How well do first-principles methods describe forsterite (Mg2SiO4) (Pnma)?

Heat capacity at 300 K: calculated: r2SCAN 119 J/(K mol Mg2SiO4); r2SCAN, quasi-harmonic to first order, at constant pressure, with the electrons' part, if any 119 J/(K mol Mg2SiO4) | experiment: 118.5 J/(mol K) (heat capacity, 298.15 K, evaluated table of thermochemical data); 118 J/(mol K) (heat capacity, forsterite, 298 K); 28.18 cal/(mol K) (heat capacity, α, 298 K); 118 J/(mol K) (heat capacity, forsterite, 298 K)
Young's modulus: calculated: BLYP 174 GPa; PBE0 202 GPa; vdW-DF-cx 192 GPa; vdW-DF3-opt2 195 GPa; LDA 208 GPa; HSE06 202 GPa; vdW-DF2 181 GPa; r2SCAN 208 GPa; revPBE 171 GPa; HSEsol 210 GPa; revTPSS 195 GPa; PBE+D3 196 GPa; PBE 182 GPa; HSE06+D3 218 GPa | experiment: 201 GPa (orthorhombic, polycrystal, 293 K, isotropic average from single-crystal data); 201.39 GPa (forsterite)
Longitudinal speed of sound: calculated: r2SCAN 8.68 km/s | experiment: 8.57 km/s (forsterite, 298 K, isotropic average from elastic moduli); 8.59 km/s (at room temperature, from the elastic moduli and density)
Bulk modulus: calculated: LDA 137 GPa; optB88-vdW 125 GPa; HSE06 130 GPa; PBE+D3 126 GPa; BEEF-vdW 115 GPa; RPBE 109 GPa; r2SCAN 132 GPa; PBEsol 125 GPa; MS2 132 GPa; vdW-DF-cx 121 GPa; r2SCAN+rVV10 135 GPa; PBE 118 GPa; HSE06+D3 140 GPa; PBE0 130 GPa | experiment: 128 GPa (forsterite, ultrasonic); 125 GPa (forsterite, polycrystal, 298 K, adiabatic, ultrasonic interferometry)
Mean speed of sound: calculated: r2SCAN 5.65 km/s | experiment: 5.553 km/s (measured elastic constants)
Volume: calculated: r2SCAN 10.33 Å³/atom; revPBE+D3 10.37 Å³/atom; PBE+D3 10.4 Å³/atom; LDA 10 Å³/atom; r2SCAN+D4 10.3 Å³/atom; PBE 10.7 Å³/atom; SevenNet-0+D3(BJ) (machine-learned potential) 10.39 Å³/atom; BLYP 10.89 Å³/atom; SCAN 10.2 Å³/atom; PBEsol 10.39 Å³/atom; the RPA on the volume (on r2SCAN's orbitals) 10.32 Å³/atom; PBE0 10.34 Å³/atom; HSE06 10.35 Å³/atom; r2SCAN+rVV10 10.24 Å³/atom | experiment: 10.37 Å³/atom (diffraction); 10.34 Å³/atom (296 K, diffraction); 10.36 Å³/atom (295 K, diffraction)